DFT results

| compound | symmetry | expt. | theory | remark | result |
|---|---|---|---|---|---|
| Hf(SeO3)2 (hafnium selenite) | #14 | - | HSE06 hybrid DFT | - | ε∞ 3.22; index of refraction 1.80; birefringence 0.145; sub-gap reflectivity R 0.081; electronic polarizability volume 14.4 Å³ per formula unit |
| BaFe2(P2O7)2 | #15 | - | r2SCAN+U and HSE06 | - | ε∞ 3.07; ε_ionic 8.02; index of refraction 1.75; birefringence 0.029; sub-gap reflectivity R 0.075; electronic polarizability volume 25.7 Å³ per formula unit |
| cubic boron nitride | - | electronic permittivity 4.5 (zincblende), refractive index 2.1 (zincblende); BN (hexagonal layered (hBN), P63/mmc): size of the birefringence 0.9 (single crystal, at 250 nm, optically negative, imaging spectroscopic ellipsometry) | HSE06 hybrid DFT | - | ε∞ 4.41; index of refraction 2.10; birefringence 0.000; sub-gap reflectivity R 0.126; electronic polarizability volume 1.49 Å³ per formula unit |
| rock-salt germanium monotelluride | - | GeTe (R3m): electronic permittivity 36 (295 K) | DFT (PBE) | - | ε∞ 76.3 |
| EuCrTeO6 | #163 | - | HSE06 hybrid DFT | - | ε∞ 3.93; index of refraction 1.98; birefringence 0.102; sub-gap reflectivity R 0.109; electronic polarizability volume 13.6 Å³ per formula unit |
| Ag2NiVS4 | #111 | - | HSE06 hybrid DFT | - | ε∞ 5.82; index of refraction 2.41; birefringence 0.506; sub-gap reflectivity R 0.171; electronic polarizability volume 27.9 Å³ per formula unit |
| C10H24CdCl2N4S2 | P-1 | - | HSE06 hybrid DFT | - | ε∞ 2.66; index of refraction 1.63; birefringence 0.180; sub-gap reflectivity R 0.058; electronic polarizability volume 37.5 Å³ per formula unit |
| La2ZnSe4 | #227 | - | HSE06 hybrid DFT | - | ε∞ 6.36; index of refraction 2.52; birefringence 0.000; sub-gap reflectivity R 0.187; electronic polarizability volume 32.1 Å³ per formula unit |
| Ag2HgThTi4O12 | Immm | - | r2SCANh | - | ε∞ 6.52; frequency of the lowest Γ-point optical mode -119 cm-1; max. Gamma-point phonon frequency (incl. LO/TO splitting) 792 cm-1 |
| RbCuO | #139 | - | r2SCAN meta-GGA | - | ε∞ 3.59; ε_ionic 2.90; index of refraction 1.90; birefringence 0.187; sub-gap reflectivity R 0.096; electronic polarizability volume 7.24 Å³ per formula unit |
| Mg4SnGe | #166 | - | r2SCAN meta-GGA | - | ε∞ 14.4; ε_ionic 7.00; index of refraction 3.80; birefringence 0.017; sub-gap reflectivity R 0.340; electronic polarizability volume 27.6 Å³ per formula unit |
| Li3B7O12 | #2 | - | HSE06 hybrid DFT | - | ε∞ 2.40; index of refraction 1.55; birefringence 0.051; sub-gap reflectivity R 0.047; electronic polarizability volume 15.7 Å³ per formula unit |
| Sr4MnTiO8 | Cmmm | - | HSE06 hybrid DFT | - | ε∞ 4.51; index of refraction 2.12; birefringence 0.038; sub-gap reflectivity R 0.130; electronic polarizability volume 23.8 Å³ per formula unit |
| MnSn2F6 | #15 | - | r2SCAN+U and HSE06 | has imaginary modes | ε∞ 2.65; index of refraction 1.63; birefringence 0.038; sub-gap reflectivity R 0.057; electronic polarizability volume 13.8 Å³ per formula unit; highest polar LO phonon frequency 487 cm-1 |
| BiGaGeO5 | #15 | - | r2SCAN meta-GGA | - | ε∞ 4.62; index of refraction 2.15; birefringence 0.062; sub-gap reflectivity R 0.133; electronic polarizability volume 12.8 Å³ per formula unit; highest polar LO phonon frequency 808 cm-1 |
| X2-lutetium oxyorthosilicate | - | refractive index 1.82 | HSE06 hybrid DFT | - | ε∞ 3.20; index of refraction 1.79; birefringence 0.020; sub-gap reflectivity R 0.080; electronic polarizability volume 10.4 Å³ per formula unit |
| MoO3 (molybdenum(VI) oxide) | #7 | MoO3 (Pnma): electronic permittivity 5 (300 K, average over directions), refractive index 2.3 | r2SCAN meta-GGA | - | ε∞ 5.26; ε_ionic 15.0; index of refraction 2.29; birefringence 0.267; sub-gap reflectivity R 0.154; electronic polarizability volume 7.60 Å³ per formula unit |
| TaSbO4 | #52 | TaSbO4 (stibiotantalite, Pna21): refractive index 2.46 (single crystal, at 589 nm, greatest principal value), size of the birefringence 0.08 (single crystal, at 589 nm) | HSE06 hybrid DFT | - | ε∞ 4.94; index of refraction 2.22; birefringence 0.106; sub-gap reflectivity R 0.144; electronic polarizability volume 11.1 Å³ per formula unit |
| PdF4 (palladium tetrafluoride) | #43 | - | HSE06 hybrid DFT | - | ε∞ 3.28; index of refraction 1.81; birefringence 0.195; sub-gap reflectivity R 0.083; electronic polarizability volume 6.44 Å³ per formula unit |
| Sr2MnZrO6 | Fm-3m | - | PBEsol+U | has imaginary modes | ε∞ 5.90; index of refraction 2.43; birefringence 0.000; sub-gap reflectivity R 0.174; electronic polarizability volume 18.2 Å³ per formula unit; highest polar LO phonon frequency 769 cm-1 |
| Mg4Se3S | #160 | - | HSE06 hybrid DFT | - | ε∞ 4.11; index of refraction 2.03; birefringence 0.004; sub-gap reflectivity R 0.115; electronic polarizability volume 24.4 Å³ per formula unit |
| ZrSiO4 (zirconium orthosilicate) | #141 | electronic permittivity 3.84 (zircon, above 10^12 Hz) | r2SCANh | - | ε∞ 3.71; frequency of the lowest Γ-point optical mode 141 cm-1; max. Gamma-point phonon frequency (incl. LO/TO splitting) 1116 cm-1 |
| RbLiZn2O3 | #136 | - | HSE06 hybrid DFT | - | ε∞ 3.33; index of refraction 1.82; birefringence 0.009; sub-gap reflectivity R 0.085; electronic polarizability volume 9.47 Å³ per formula unit |
| AlVMoO6 | #102 | - | HSE06 hybrid DFT | - | ε∞ 6.14; index of refraction 2.48; birefringence 0.090; sub-gap reflectivity R 0.180; electronic polarizability volume 13.5 Å³ per formula unit |